Q: What does DFT-r2SCAN give for rhombohedral magnesium nickel chromium sulfide (Mg2NiCr3S8) (R-3m, #166)?
A: The centroid of the phonon DOS is 247 cm^-1, the Debye temperature from the mean phonon frequency is 474 K, the largest phonon band gap is 10 cm^-1, the vibrational zero-point energy is 46.0 meV/atom and the constant-volume specific heat capacity at 298 K is 0.590 J/g·K.

Q: What does r²SCAN+rVV10 with HSE06 band edges give for an InN(10-10)/Sr2NI(0001) junction?
A: The valence band discontinuity ΔEv (positive if higher in InN) is 0.795 eV and the conduction band discontinuity ΔEc (positive if higher in InN) is -1.32 eV.

Q: What does HSE06 + SOC give for hole transport in orthorhombic gallium sulfide (Ga2S3) (Imm2, #44)?
A: The S at carrier concentration 1e+18 cm⁻³ and T = 900 K is 718 μV K⁻¹, the S at carrier concentration 1e+19 cm⁻³ and T = 900 K is 520 μV K⁻¹, the S at carrier concentration 1e+20 cm⁻³ and T = 900 K is 323 μV K⁻¹ and the S at carrier concentration 1e+21 cm⁻³ and T = 900 K is 136 μV K⁻¹.

Q: What does r²SCAN with HSE06 band edges give for ScRu on GaN(0001) (remark: this method failed its lab check)?
A: The ΦBn is 1.04 eV and the ΦBp is 2.11 eV.

Q: What does DFT-r2SCAN give for hexagonal Ta4GeC2Sb (P-6m2, #187)?
A: The unscreened intraband plasma energy is 4.63 eV, the smallest principal Drude plasma energy ħω_p is 4.30 eV, the position of the lowest plasmon resonance is 21.12 eV, the plasmonic quality factor −ε1/ε2 at 633 nm is 0.10, the total solar absorptance of an opaque surface is 43 % and the fraction of daylight transmitted by a 10-nm-thick film is 24 %.

Q: What does r²SCAN+U and HSE06 give for rhombohedral Sr6BiFe(BO3)6 (R-3, #148)?
A: The electronic part of the relative permittivity (εel) is 3.24, the ionic dielectric constant ε_ion is 9.85, the refractive index is 1.80, the double refraction is 0.064, the reflectivity below the band gap is 0.081 and the electronic polarizability αe is 40.9 Å³ per formula unit.

In experiments on Pt5Se4 (P21/c), a = 6.577, b = 4.61, c = 11.122 Å (X-ray diffraction, on the paper's own axes).
Q: What does HSEsol give for luberoite (Pt5Se4)?
A: The unit-cell parameter a is 6.548 Å, the b-axis length is 4.581 Å, the lattice parameter c is 11.057 Å and the lattice parameter β is 101.78 °.

Q: What does r²SCAN, for the best-conducting or the mean polarisation give for hexagonal praseodymium palladium antimonide (PrPdSb) (P63/mmc, #194) (remark: above a zero of ε1 at 0.50 eV that is too damped to count)?
A: The lowest plasmon energy (best-conducting or mean polarization) is 13.22 eV.

Q: What does G0W0 from HSE06 with spin-orbit coupling give for Nb3Sb2Te5 (I-43m)?
A: The signed inversion gap at the G0W0 level (negative when bands are inverted) is 1.43 eV and the energy margin of the class assignment at the G0W0 level is 1.43 eV.

Q: What does DFT-r2SCAN give for SrMg4Si3 (P4/mmm)?
A: The elastic constant C11 is 123 GPa, the elastic constant C12 is 18.4 GPa, the elastic constant C13 is 28.3 GPa, the elastic constant C33 is 120 GPa, the elastic constant C44 is 49.3 GPa and the elastic constant C66 is 39.1 GPa.

Q: What does DFT-r2SCAN give for BaPdO(AsO4) (C2/c)?
A: The E_hull is 76 meV/atom, the cohesive energy is 4.55 eV per atom and the crystallographic density Dx is 5.37 g/cm³.

Q: What does DFT-r2SCAN give for Ag2NbV2S6 (P-1)?
A: The electron density-of-states effective mass is 3.2 mₑ, the effective conduction band density of states (300 K) is 1.4e+20 cm^-3, the E(next same-spin CB) − E(lowest CB) is 0.01 eV, the hole effective mass is 1.4 mₑ, the hole DOS effective mass is 1.3 mₑ and the effective density of states in the valence band at 300 K is 3.6e+19 cm^-3.

Task: estimate the r²SCAN+rVV10 result for Cs2NaScSb2 (Ibam).
Answer: main component Vzz of the EFG tensor at Cs -1.82 ×10²¹ V/m², η of the EFG at Cs 0.32, abs(CQ) for Cs 0.151 MHz, highest-frequency Cs NQR line 0.032 MHz, main component Vzz of the EFG tensor at Na -0.81 ×10²¹ V/m² and η of the EFG at Na 0.98

Q: What does BEEF-vdW give for cubic BaSrMgIn intermetallic (F-43m, #216)?
A: The N(E) within ~0.2 eV of EF is 0.888 states/eV per atom and the Fermi velocity averaged over the Fermi surface is 3.731 10⁵ m/s.

Q: What does DFT-r2SCAN give for SrYAl (Cmcm)?
A: The unscreened intraband plasma energy is 2.69 eV, the smallest principal Drude plasma energy ħω_p is 1.23 eV, the position of the lowest plasmon resonance is 10.60 eV, the plasmonic quality factor −ε1/ε2 at 633 nm is 0.13, the total solar absorptance of an opaque surface is 48 % and the fraction of daylight transmitted by a 10-nm-thick film is 36 %.

Q: What does r²SCAN+rVV10 give for triclinic silver iodide (AgI2) (P-1, #2)?
A: The hole DOS effective mass is 1.0 mₑ, the effective density of states in the valence band at 300 K is 2.6e+19 cm^-3 and the E(VB) − E(VB−1) is 0.12 eV.

Task: estimate the r²SCAN+rVV10 result for PbSb2Te4 (R-3m).
Answer: crystallographic density Dx 6.87 g/cm³, energy above the convex hull of competing phases 7 meV/atom and cohesive energy 2.90 eV per atom

Task: estimate the HSE06 + SOC result for CB electrons in tetragonal copper nitride (CuN3) (I41/amd, #141).
Answer: S at carrier concentration 1e+18 cm⁻³ and T = 300 K -400 μV K⁻¹, S at carrier concentration 1e+19 cm⁻³ and T = 300 K -212 μV K⁻¹, S at carrier concentration 1e+20 cm⁻³ and T = 300 K -96 μV K⁻¹ and S at carrier concentration 1e+21 cm⁻³ and T = 300 K -62 μV K⁻¹

Task: estimate the DFT-r2SCAN result for GaNpO4(OH)2 (P-1).
Answer: mean Bader effective charge QB of Ga 2.07 e, mean Bader effective charge QB of Np 3.00 e, mean Bader effective charge QB of O -1.05 e and mean Bader effective charge QB of H 0.61 e

Q: What does r²SCAN with HSE06 band edges give for Br_S in monoclinic FeSbS (P21/c, #14)?
A: The zero-phonon line for hole capture in charge state 0 is 0.70 eV, the reorganization energy for hole capture by the q = 0 defect is 0.15 eV, the average phonon energy for hole capture in charge state 0 is 35 meV, the Huang–Rhys factor (lower bound) for hole capture in the 0 charge state is 4.2, the classical barrier height Eb for nonradiative h⁺ capture at q = 0 is 0.52 eV and the Eem (radiative h⁺ capture, initial charge 0) is 0.55 eV.

Task: estimate the full matrix elements in PBEsol, on HSE06's bands result for AgZn2GaSe4 (I-42m).
Answer: full-matrix-element hole mobility 72 cm² V⁻¹ s⁻¹

When Cr2Se3 (M (monoclinic, I2/m), C2/m) is measured, the density is 5.8 g/cm³.
Task: estimate the DFT-r2SCAN result for trigonal chromium selenide (Cr2Se3) (P-31c, #163).
Answer: G 42.2 GPa, elastic modulus 103 GPa, lateral contraction ratio ν 0.22, crystallographic density Dx 5.53 g/cm³, bulk modulus 61.7 GPa and AU 0.11

Q: What does DFT-r2SCAN give for LiBeB14 (Imma)?
A: The wavelength at the reflectance minimum is 590 nm and the dip reflectance is 14 %.

Experimentally, LiNbO3 (trigonal, R3c) has a density of 4655 kg/m³, or 4.655 g/cm³ (298 K).
Task: estimate the optB86b-vdW result for ilmenite LiNbO3.
Answer: crystallographic density Dx 4.41 g/cm³ and energy above the convex hull of competing phases 26 meV/atom